Simulation summary

HSE run on bcc W finished: effective isotropic shear modulus μ = 181 GPa, polycrystalline Young's modulus E = 460 GPa, isotropic Poisson ratio ν = 0.272, elastic constant C11 = 596 GPa, elastic constant C12 = 206 GPa, elastic constant C13 = 206 GPa [lab value: shear modulus 161 GPa (polycrystal, 293 K), Young's modulus 387 GPa (bcc alpha-W, surface Brillouin spectroscopy), Poisson's ratio 0.29 (bcc), C11 501 GPa (cubic, single crystal, 293 K), C12 204.37 GPa (cubic, single crystal, 297 K)]